DFT results

With r2SCAN+rVV10, we obtain for C7H5ClN4 (space group P-1) a volume per atom of 10.9 Å3/atom. Experimentally, it has a volume of 11.77 Å³/atom (296 K, diffraction). With r2SCAN+rVV10, we obtain for Pr3PtI3 (space group I4132) a volume per atom of 34.9 Å3/atom. Calculations on AgCd3Br8 (space group C2/m) with r2SCAN+rVV10 yield a volume per atom of 28.3 Å3/atom. Calculations on Tl2AgMnBr6 (space group C2/m) with r2SCAN+U+rVV10 yield a volume per atom of 28.9 Å3/atom. With PBEsol, we obtain for PdPtNi2Si2 (space group P21/m) a volume per atom of 12.5 Å3/atom. With PBEsol, we obtain for MgP (space group P-6m2) a volume per atom of 18.4 Å3/atom. Calculations on K2BaS12O12 (space group P2/c) with r²SCAN yield a volume per atom of 20.3 Å3/atom. In the lab, it shows a volume of 19.73 Å³/atom (diffraction). With optB86b-vdW, we obtain for LiBi (space group Cmcm) (no spin) a volume per atom of 25.7 Å3/atom. With MACE-MPA-0+D3(BJ) (machine-learned potential), we obtain for S (space group C2221) (remark: doubtful: it relaxed to a cell whose proportions differ from the given one's by over 8%) a volume per atom of 26.3 Å3/atom. Measurements on S (Fddd) find a volume of 25.32 Å³/atom (diffraction). Calculations on C5H5BrIN (space group P21/m) with r2SCAN+D3(BJ) yield a volume per atom of 14.5 Å3/atom. With r²SCAN, we obtain for Ti8CN4 (space group R-3m) a volume per atom of 11.7 Å3/atom. Calculations on Ba6PdAu2 (space group Pnnm) with r²SCAN yield a volume per atom of 48.0 Å3/atom.